Computed values

## BaMgWF7 [P21/c]
r2SCAN+U results
density-of-states mass of conduction electrons: 0.54 m_0
effective conduction band density of states (300 K): 9.9e+18 per cm³
energy offset of the next same-spin conduction band: 0.79 eV
density of states effective mass of holes: 36 m_0
N_v at 300 K: 5.5e+21 per cm³
separation of the two highest valence bands in the VBM spin channel: 0.00 eV

## Pr2Ti2O5S2 [I4/mmm], (107) surface, ending in S over PrO, Ti, S, O, O, O, PrO and Ti, from the bulk band edges
HSE06 results
remark: 4f levels left out
surface ionization potential: 7.1 eV

## TaNbGa2 [Pmc2_1]
r2SCAN results
atomic volume: 16 Å3/atom

## SrAuSi [I-4m2]
PBEsol results
lowest optical-branch frequency at the BZ center (negative for an imaginary mode): 64.18 1/cm
ρ_ph(300 K) in the ab plane: 82.98 μΩ-cm
phonon-limited resistivity along the c axis at 300 K: 71.55 μΩ-cm
λ: 0.598
electron mean free path (EMFP) at 300 K: 3.301 nm

## BaAg2PtSi [I4mm]
r2SCAN+rVV10 results
electronic density of states near the Fermi level (within about 0.2 eV): 0.513 states/eV per atom

## Mg7ZnGe8As12P4 [P1]
r2SCANh results
ΔE_f: -0.4 eV atom⁻¹

## Ca5Y [P4/mmm]
r2SCAN results
crystal density: 1.95 g/cc

## Hf4Fe3Zn [P4/mmm]
r2SCAN results
remark: doubtful
electronic density of states near the Fermi level (within about 0.2 eV): 0.306 states/eV per atom

## half-Heusler ScNiSb [F-43m], temperature: 300, bands: hse06, carriers: holes, doping: 19
AMSET without the carriers' screening of phonons (r2SCAN's bands fitted to HSE06's, with spin-orbit coupling) results
hole mobility at 300 K (AMSET): 403 cm²/(V s)
AMSET-calculated p-type mobility at 300 K along the axis with the second-highest mobility: 403 cm²/(V s)
Fröhlich scattering fraction for holes in the impurity-free crystal at 300 K: 94 %
intrinsic hole–polar-phonon scattering rate at 300 K: 10.8 per ps
hole mobility at p = 10¹⁹ cm⁻³ and 300 K (AMSET): 204 cm²/(V s)
AMSET electrical conductivity at 300 K for a hole concentration of 10¹⁹ cm⁻³: 327 S/cm
experiment: hole mobility = 24 cm²/(V s) (polycrystal, 295 K, Hall mobility, Hall effect)

## Cs2SrPuO6 [Fm-3m]
r2SCAN results
mean force-constant self-term for Cs: 51 N/m
mean force-constant self-term for Sr: 89 N/m
mean force-constant self-term for Pu: 910 N/m
mean force-constant self-term for O: 132 N/m

## VW4Mo2 [P-1]
r2SCAN results
ratio of absorption cross-section to particle volume for a small sphere suspended in water at wavelengths of 400 to 700 nm: 10 μm²/μm³
ratio of absorption cross-section to particle volume for a small sphere suspended in water at wavelengths of 700 to 1350 nm: 4.2 μm²/μm³

## YClBr2 [C2/m]
LDA results
lowest optical-branch frequency at the BZ center (negative for an imaginary mode): 38.83 1/cm
mean high-frequency relative permittivity: 3.522
n_avg (long-wavelength limit, mean over directions): 1.877

## CaHf4O9 [C2/m]
HSE06 results
theoretical lowest direct bandgap: 3.36 eV
theoretical band gap with SOC: 3.36 eV

## MgMn4O8 [R-3m]
r2SCAN+U results
formation energy relative to the convex hull: 51 meV per atom
crystal density: 4.15 g/cc

## Mg2PI [R3m]
r2SCAN results
ΔE_f: -0.9 eV atom⁻¹

## C20H32Cl9In3P4 [P1]
r2SCAN+rVV10 results
atomic volume: 14 Å3/atom

## Ta2WN3 [Amm2]
PBEsol results
atomic volume: 10 Å3/atom

## Al3Cu2Ni [Imma]
EAM (force field) results
largest normal-mode wavenumber at the simulation cell's Brillouin-zone center: 312.8 1/cm
mixing energy relative to AlCu and AlNi in the P6/mmm structure: 2.577 meV per atom

## Lu2BiPO8 [C2]
PBEsol results
remark: without LO-TO splitting
maximum zone-center phonon frequency (no LO-TO splitting): 964 1/cm

## Rh2GeSb [Pmn2_1]
r2SCAN results
bulk modulus B_0: 162 GPa

## CsAgBiCl6 [C2]
r2SCAN+rVV10 shifted to the HSE06 gap results
refractive index in the long-wavelength limit: 1.87
ion-clamped dielectric constant: 3.49
optical constant n at 589 nm: 1.92
birefringence in the long-wavelength limit: 0.160
refractive-index anisotropy at 589 nm: 0.409
photon energy hν at the 1 per micron onset of direct absorption: 1.66 eV

## Li2ThSnCl8 [P-1]
r2SCAN+rVV10 results
theoretical smallest same-k valence-to-conduction gap with SOC: 3.56 eV

## Rb2KSbF6 [R3]
r2SCAN shifted to the HSE06 gap results
refractive index in the long-wavelength limit: 1.53
ion-clamped dielectric constant: 2.33
optical constant n at 589 nm: 1.54
birefringence in the long-wavelength limit: 0.022
refractive-index anisotropy at 589 nm: 0.024
ν_d: 41

## (001) ZrAuAl2 surface [Cmcm], 13.4 Å film
HSE06 results
WF: 4.3 eV